DFT results

1. cubic Sn4Ni8ScTm3 (space group #221): r2SCAN, quasi-harmonic to first order, at constant pressure, with the electrons' part, if any r2SCAN isobaric heat capacity at room temperature 408 J/(mol K)
2. monoclinic Al2Cu2Si3P7 (space group #5): r2SCAN, quasi-harmonic to first order, at constant pressure, with the electrons' part, if any r2SCAN isobaric heat capacity at room temperature 294 J/(mol K)
3. Ag7Sn (space group Fm-3m): r2SCAN, quasi-harmonic to first order, at constant pressure, with the electrons' part, if any r2SCAN isobaric heat capacity at room temperature 207.2 J/(mol K)
4. monoclinic NbAlO4: r2SCAN, quasi-harmonic to first order, at constant pressure r2SCAN isobaric heat capacity at room temperature 105.6 J/(mol K); vs lab value: heat capacity = 98.88 J/(mol K) (polycrystal, 273 K, DSC)
5. rhombohedral VLiF3 (space group #155): r2SCAN+rVV10, quasi-harmonic to first order, at constant pressure r2SCAN isobaric heat capacity at room temperature 106.5 J/(mol K)
6. tetragonal LiCsCl2 (space group #129): r2SCAN+rVV10, quasi-harmonic to first order, at constant pressure, with the electrons' part, if any r2SCAN isobaric heat capacity at room temperature 100.0 J/(mol K)
7. tetragonal OsThBN (space group #129): r2SCAN, quasi-harmonic to first order, at constant pressure, with the electrons' part, if any r2SCAN isobaric heat capacity at room temperature 82.4 J/(mol K)
8. orthorhombic SnNiTm (space group #62): r2SCAN, quasi-harmonic to first order, at constant pressure, with the electrons' part, if any r2SCAN isobaric heat capacity at room temperature 74.7 J/(mol K)
9. TbNbO4 (space group C2/c): r2SCAN, quasi-harmonic to first order, at constant pressure, with the electrons' part, if any r2SCAN isobaric heat capacity at room temperature 115.8 J/(mol K)
10. rhombohedral Y2S3 (space group #167): r2SCAN, quasi-harmonic to first order, at constant pressure r2SCAN isobaric heat capacity at room temperature 116.0 J/(mol K)
11. LaThP2 (space group R-3m): r2SCAN, quasi-harmonic to first order, at constant pressure, with the electrons' part, if any r2SCAN isobaric heat capacity at room temperature 95.2 J/(mol K)
12. skutterudite Ru4LaP12: r2SCAN, quasi-harmonic to first order, at constant pressure, with the electrons' part, if any r2SCAN isobaric heat capacity at room temperature 366 J/(mol K)